1T-molybdenum ditelluride (lattice parameters set to VTe2 values) was studied in BEEF-vdW (remark: doubtful: it relaxed to a cell whose proportions differ from the given one's by over 8%), where its frequency of the lowest Γ-point optical mode (negative values denote imaginary frequencies) equals 108.3 cm⁻¹.
YZn(100) [Pm-3m] on a CaGeN2(100) [I-42d] substrate, fit 2 was studied in r²SCAN+rVV10 (remark: this method failed a lab check: work of separation), where its work of interfacial separation equals 3.58 J m-2.
Sc2Ti2Sn2O in I4/mmm, no. 139 was studied in r2SCAN, where its highest spin moment in any atom-centred sphere equals 0.71 μB.
NaLiSnF6 in P-31c was studied in r2SCAN, where its theoretical minimum vertical band gap in the presence of SOC equals 6.51 eV.
Within r2SCAN, CaHf(AsO4)2 in C2/m, no. 12 is found to have a Ca-site V_zz of -3.97 ×10²¹ V/m², a quadrupole asymmetry parameter for calcium of 0.84, a Ca quadrupolar coupling constant C_Q (absolute value) of 3.92 MHz, a highest NQR transition frequency for Ca of 0.777 MHz, a Hf-site V_zz of -19.1 ×10²¹ V/m² and a quadrupole asymmetry parameter for hafnium of 0.36.
Within LDA, Cl substituting for O (1-fold site) in BaSrS2O8 in P-3m1 (1 in 24) (remark: doubtful: it includes the strain energy of another functional's geometry) is found to have a substitution energy E_sub of 3.0 eV.
Within r2SCAN, Fe2MnSi in Fm-3m is found to have a volume per atom of 11 Å^3/atom. As measured, it has a volume of 10.92 Å³/atom (diffraction).
SrBeAsF in P4/nmm, no. 129 was studied in r2SCAN, where its effective mass of holes in the a–b plane equals 0.30 m_0.
Within r²SCAN+rVV10, FrAuSiS3 in C2/m is found to have a gold 5d occupation number per atom of 9.6, an occupied Au 5d band center relative to the valence band maximum of -2.95 eV, a silicon 3p occupation number per atom of 2.2, a sulfur 3p occupation number per atom of 4.7 and an occupied S 3p band center relative to the valence band maximum of -2.71 eV.
Within r²SCAN+rVV10, I41/amd TbAsO4(110) on 4H SiC(10-10) is found to have a work of interfacial separation of 2.36 J m-2, a shortest interatomic distance across the interface of 1.57 Å and an interface dipole Δ of 0.999 eV.
Within PBEsol, MgCu2SnTe4 in P-42m, no. 111 is found to have a theoretical E_g of 0.0 eV.
Within r2SCAN, BaAcGa3O7 in Cmm2, no. 35 is found to have a barium 5p occupation number per atom of 5.9, an occupied Ba 5p band center relative to the valence band maximum of -9.84 eV, a gallium 4s occupation number per atom of 0.5, an occupied Ga 4s band center relative to the valence band maximum of -4.88 eV, a gallium 4p occupation number per atom of 0.8 and an occupied Ga 4p band center relative to the valence band maximum of -2.72 eV.
Within r2SCAN, YCoRhGe2 in I-4m2, no. 119 is found to have an average QTAIM charge of Y of 1.77 e, an average QTAIM charge of Co of -0.16 e, an average QTAIM charge of Rh of -0.89 e and an average QTAIM charge of Ge of -0.36 e.
Within r2SCAN, the LiBa3RuNb4O15 (010) surface in Pmc2_1, no. 26 is found to have a surface energy of 1.1 J m-2.
Within r2SCAN, LuFe4Ge2 in Pnnm is found to have a slope of ln(magnetic moment) vs. ln(volume) of 0.82 and a bulk modulus of elasticity of 125 GPa. As measured, LuFe4Ge2 (ZrFe4Si2-type, P42/mnm) has a bulk modulus of 160 GPa (high-pressure powder x-ray diffraction).
Within r²SCAN with HSE06 band edges, a cobalt substitutional on tin in SrSnO3 (strontium stannate) in Imma, no. 74 (growth conditions most conducive to defect formation) (remark: further charges may be stable; The perfect crystal gains by a distortion that a defect or a carrier set off in another calculation, so it is probably unstable at 0 K, and these numbers are for the undistorted form) is found to have a formation energy at the VBM for charge state +3 of -0.22 eV, a formation energy at the VBM for charge state +2 of -0.28 eV, a formation energy at the VBM for charge state +1 of 0.31 eV, a formation energy at the VBM for charge state 0 of 1.49 eV, a formation energy at the VBM for charge state -1 of 3.22 eV and a formation energy at the VBM for charge state -2 of 6.21 eV.
Within r2SCAN, Li5TlO4 in P4_2/nmc, no. 137 is found to have an effective mass of holes in the a–b plane of 5.1 m_0 and a m_h* along c of 3.7 m_0.
Within r2SCAN, CrTeS in F-43m is found to have a ρ of 5.18 g cm⁻³.
Within r²SCAN+rVV10 with HSE06 band edges, zinc oxide (0001)A [P6_3mc] on tin disulfide (0001) [P-3m1] is found to have a valence-band offset (ZnO minus SnS2) of -0.91 eV and a conduction-band offset (ZnO minus SnS2) of -0.67 eV.
the CaZn2As2 (0001) surface in P-3m1, no. 164 (top layer Zn, then As) was studied in r2SCAN, where its perpendicular relaxation of the outermost zinc atoms away from the slab's central plane equals -0.27 Å.
PrRe2 in P6_3/mmc, no. 194 was studied in r2SCAN, where its ħω_p equals 3.50 eV, its square root of the mean-square Fermi velocity equals 3.47 ×10⁵ m/s, its product of resistivity and mean free path equals 16.2 ×10⁻¹⁶ Ω m², its minimum plasma frequency equals 3.28 eV, its max. plasma freq. equals 3.61 eV and its figure of merit ρλ along the optimal transport axis equals 15.3 ×10⁻¹⁶ Ω m².
Mo2Si4O7(PO4)4 in P-1 was studied in r²SCAN+U, where its molecular-field ordering temperature equals 7.6 K and its Curie-Weiss temperature θ_CW equals -6.3 K.
Within r²SCAN+rVV10 with HSE06 band edges, a lithium substitutional on zinc in Zn3BeTe4 in I-42m, no. 121 (2a site, fractional coordinates 0, 0, 0, growth limit where the defect forms most readily) is found to have a defect formation energy at mid-gap of -0.44 eV.
Within r²SCAN+U, EuMn2O5 in Pbam is found to have a heat of formation of -2.4 eV atom⁻¹.